First-principles data

PtAu (P4/mmm) by r2SCAN (remark: doubtful) -> density of states within about 0.4 eV of the Fermi level 0.722 states/eV per atom
ISrTe (P2₁/c) by r2SCAN+rVV10 -> net magnetic moment 0.00 μB/atom
BIr₃Zr (Pm3̄m) by PBE -> formation energy -0.57 eV/atom
C₆HfSi₅ (R3) by PET-OMAD-S (machine-learned potential) -> volume 11.1 Å³/atom
Ga₃Re (Cmmm) by r2SCAN -> spin polarisation of the current, negative for the minority spin 0.0 %, lowest plasma frequency of any direction 0.58 eV, highest plasma frequency of any direction 1.09 eV, resistivity times mean free path 154.5 10⁻¹⁶ Ω m², resistivity times mean free path, along the best axis 87.3 10⁻¹⁶ Ω m², resistivity times mean free path, along the worst axis 275.0 10⁻¹⁶ Ω m²
CoFeGeTi (F4̄3m) by r2SCAN -> net magnetic moment 0.00 μB/atom
K2FeO3 (Pbcn) by r2SCAN+U -> density 3.28 g/cm³, energy above competing phases 13 meV/atom
CoH₆NaZn (P3m1) by r2SCAN -> net magnetic moment 0.00 μB/atom
AuBr₃K (C2/m) by HSE06 -> calculated band gap 1.25 eV
Ba₂O₅Re (Cmcm), non-spin-polarized by PBE -> density 6.41 g/cm³, cohesive energy 5.73 eV/atom, states at Fermi level 0.41 per eV per atom
CuI₆LiTe (R3) by r2SCAN+rVV10 -> density 5.04 g/cm³, cohesive energy 2.30 eV/atom
ordered ZnS₀.₅Se₀.₅ (P4̄m2) by PET-OMat-S (machine-learned potential) -> volume 21.9 Å³/atom
ordered K₀.₅Li₀.₅FeO₂ (Pc) by r2SCAN -> density 3.19 g/cm³, energy above competing phases 35 meV/atom, cohesive energy 4.72 eV/atom
GaGe₃Sr₄ (Pmm2) by r2SCAN -> density 4.51 g/cm³, energy above competing phases 9 meV/atom, cohesive energy 3.40 eV/atom, states at Fermi level 0.26 per eV per atom
HfN₂Ta (P6̄m2), fixed HfMoN₂ cell by r2SCAN (remark: without LO-TO splitting) -> highest zone-center phonon frequency 669 cm-1
HgN₂Sr₂ (I4/mmm) by HSE06@PBE -> calculated band gap 1.16 eV
Cs₂O₉Sr₂U₂ (P3̄m1) by r2SCAN -> density 6.71 g/cm³, energy above competing phases 70 meV/atom, cohesive energy 5.83 eV/atom
ordered MgAgSb₀.₇₅As₀.₂₅ (P4̄3m) by PBEsol -> formation energy -0.24 eV/atom
hcp Zn (P6₃/mmc) by LDA -> density of states within about 0.2 eV of the Fermi level 0.186 states/eV per atom, Drude plasma energy (mean over directions) 9.085 eV, Drude plasma energy (in the basal plane) 8.595 eV, Drude plasma energy (along c) 9.991 eV, resistivity times mean free path, ρλ (mean over directions) 9.544 10⁻¹⁶ Ω m², resistivity times mean free path, ρλ (in the basal plane) 10.24 10⁻¹⁶ Ω m²; vs experiment: plasma energy = 10.01 eV, plasma energy = 10 eV
AlO₈Pt₂Sb (Imm2), species: H2 by r2SCAN -> energy given off on taking up H2 2.33 eV per molecule, mass that the first step takes up as H2 0.40 %
C₅HoTa₄ (C2/m) by PBE -> density 13.27 g/cm³, energy above competing phases 9 meV/atom, states at Fermi level 0.31 per eV per atom
rock-salt NSc, ε_[001] = +2%, uniaxial by PET-OMAD-S (machine-learned potential) -> energy relative to the unstrained cell 4.794 meV/atom, uniaxial stress, positive in tension 6.647 GPa
Li2O (Fm-3m), +1% biaxial strain in the (001) plane by PBEsol -> volume 8.2 Å³/atom; vs experiment: unstrained Li2O (Fm-3m): volume = 8.26 Å³/atom (diffraction)
ordered CuAlSe₀.₅S₁.₅ (C2) by r2SCAN -> electronic permittivity by r2SCAN 6.21
ordered K₀.₇₅Li₀.₂₅Br (Pm3̄m) by PBE+D3 -> formation energy -2.07 eV/atom
fluorite O₂Ti by PBEsol -> mean electronic relative permittivity 10.03, long-wavelength refractive index (mean over directions) 3.167, birefringence (extraordinary less ordinary index) 0.000; vs experiment: O2Ti (anatase, I41/amd): refractive index = 2.554 (at 589 nm); O2Ti (phase not stated): size of the birefringence = 0.287 (single crystal); O2Ti (rutile, P42/mnm): electronic permittivity = 7.37 (weighted mean over directions)
rhombohedral CoF₆Zr by r2SCAN+U -> formation energy -3.40 eV/atom
YCrV2O6 (C2/c) by PBE -> calculated least direct gap 0.40 eV
rutile GeO₂ by PBE -> volume 9.8 Å³/atom; vs experiment: volume = 9.26 Å³/atom (diffraction)
ordered NiGe₀.₂₅Si₀.₇₅ (Pm) by PET-OMat-S (machine-learned potential) -> volume 12.5 Å³/atom
GeSO4 (Pnma) by HSE06 -> calculated least direct gap 6.11 eV
Cl₄Rb₂Zn (Pnma) by r2SCAN+rVV10 -> density 3.07 g/cm³, energy above competing phases -19 meV/atom, cohesive energy 3.22 eV/atom